Simulation summary

With rev-vdW-DF2, we obtain for monoclinic WP4 [#15] an enthalpy of formation of -0.3 eV atom⁻¹.
Calculations on monoclinic CoPt4SnSe12 [#12] with r2SCAN+rVV10 yield an enthalpy of formation of -0.4 eV atom⁻¹.
Calculations on triclinic W3MoO8 [#1] (without spin polarization) with r²SCAN yield an enthalpy of formation of -2.1 eV atom⁻¹.
Calculations on BaCuSi2As3 [P21/m] with r2SCAN+rVV10 yield an enthalpy of formation of -0.5 eV atom⁻¹.
With HSE, we obtain for A-type yttria an enthalpy of formation of -3.6 eV atom⁻¹. Experiment gives Y2O3 (cubic, Ia-3) a formation enthalpy of -1905 kJ/mol (298 K).
With r2SCAN+rVV10, we obtain for wurtzite InSb [P63mc] (started as Cmc21) an enthalpy of formation of -0.2 eV atom⁻¹. In experiments on InSb (F-43m), the formation enthalpy is -30.5 kJ/mol.
With r²SCAN, we obtain for rhombohedral cobaltic oxide [#167] an enthalpy of formation of -1.3 eV atom⁻¹.
With GGA-PBE, we obtain for orthorhombic ZIS [#55] an enthalpy of formation of -0.5 eV atom⁻¹.
With GGA-PBEsol, we obtain for TiMoC [R3m] an enthalpy of formation of -0.5 eV atom⁻¹.
With r²SCAN, we obtain for monoclinic CsSbO2 [#15] an enthalpy of formation of -1.6 eV atom⁻¹.
Calculations on orthorhombic PtCuAl [#62] with r²SCAN yield an enthalpy of formation of -0.7 eV atom⁻¹.
With r²SCAN, we obtain for triclinic TaNb4Te4 [#2] an enthalpy of formation of -0.4 eV atom⁻¹.